## TiTa2C2 (R-3m)
r2SCAN results
volume: 12.4 Å³/atom

## dittmarite-type KNiPO4·H2O
r2SCAN results
volume: 10.7 Å³/atom

## Hg4SO4 (P1)
r2SCAN results
volume: 20.2 Å³/atom

## HfTaC2 (P4/nmm)
PBEsol results
volume: 11.5 Å³/atom

## VWP2 (Imm2)
PBEsol results
volume: 13.6 Å³/atom

## VNbCN (R3m)
PBE results
volume: 10.1 Å³/atom

## Se6Br2 (C2)
r2SCAN results
volume: 33.5 Å³/atom

## Cr3Si-type Ti3Hg
PBEsol results
volume: 16.8 Å³/atom
measured: volume 17.44 Å³/atom (diffraction)

## CuAlI2Cl4 (I-42m)
r2SCAN+rVV10 results
volume: 32.2 Å³/atom

## G-phase Nb6Ni16Si7
r2SCAN results
volume: 12.0 Å³/atom

## Li2TiNiAl4 (P4/mmm)
PBE results
volume: 14.4 Å³/atom

## NiAs-type AuSn
PET-OMat-S (machine-learned potential) results
volume: 23.9 Å³/atom
measured: volume 22.35 Å³/atom (diffraction)